Computed values

Ni₃Al₅ (Cmmm); DFT (PBEsol); average volume per atom: 13 A^3/atom
BaSmCuS3 (Cmcm), electrons; r2SCAN + SOC; maximum S²σ/τ at 300 K: 3.8 ×10¹⁰ W/(m K² s); maximum S²σ/τ at 600 K: 11 ×10¹⁰ W/(m K² s); maximum S²σ/τ at 900 K: 19 ×10¹⁰ W/(m K² s)
Rb3VO(CO3)(O2)2 (Cm); DFT (r2SCAN); root-mean-square displacement of Rb along one axis at 298 K: 0.151 angstrom; root-mean-square displacement of V along one axis at 298 K: 0.118 angstrom; root-mean-square displacement of C along one axis at 298 K: 0.124 angstrom; root-mean-square displacement of O along one axis at 298 K: 0.148 angstrom
Mg2BN2Br (C2/c); DFT (r2SCAN); shear elastic modulus: 31.1 GPa; modulus of elasticity: 81.9 GPa; negative ratio of transverse to axial strain: 0.32; crystal density: 3.00 g/cm³; bulk modulus (K): 69.9 GPa; universal anisotropy index A^U: 1.3 [expt.: Mg2BN2Br (monoclinic): density 3.004 g/cm³ (powder, X-ray density)]
SrZrN₂ (R3̄m); hybrid DFT (HSE06); formation energy per atom: -1.4 eV/atom
HfCo₄Sn (F4̄3m), Mössbauer hyperfine parameters of 119Sn; DFT (r2SCAN); isomer shift (IS) at the Sn site relative to CaSnO₃ or SnO₂: 1.24 mm/s; tin quadrupole splitting Δ: 0.00 mm/s
Ba₂TiMoO₆ (I4/mmm); DFT (r2SCAN); N(E) within ~0.4 eV of E_F: 0.352 states/eV per atom
Na₂CaCeBr₈ (P2/m); r2SCAN+rVV10; calculated minimum vertical gap between the valence and conduction bands: 0.67 eV
LuMo₅ (P4/mmm), +0.5% uniaxial deformation along [100]; DFT (PBEsol); average volume per atom: 17 A^3/atom
Li₃As₄O₁₂ (P1̄); r2SCAN+rVV10; formation energy per atom: -1.5 eV/atom
BiScO3 (R3c); DFT (r2SCAN); formation energy per atom: -2.5 eV/atom
RbAm2Cl8 (C2/m); r2SCAN+rVV10; Fermi-level DOS including spin-orbit effects: 0.78 per eV per atom
monoclinic silver carbonate, +1.5% uniaxial deformation along [100]; DFT (PBEsol); average volume per atom: 12 A^3/atom [expt.: unstrained Ag2CO3 (P21/m): volume 12.57 Å³/atom (diffraction)]
alpha-quartz silica (P3₂21), complex of C incorporated on the O sublattice and F incorporated on the O sublattice (C_O–F_O); PBE0 (remark: C_O–F_O(+1) has rearranged away from the named sites; C_O–F_O(0) has rearranged away from the named sites); charge-state transition level (0/+1) referenced to the VBM: 1.85 eV
TaCu₄Au (F4̄3m); DFT (r2SCAN); calculated minimum vertical gap between the valence and conduction bands: 0.40 eV; calculated band gap with SOC: 0.18 eV
TlMn₂SnO₆ (P1); r2SCAN+U; calculated minimum vertical gap between the valence and conduction bands: 0.35 eV; calculated band gap with SOC: 0.29 eV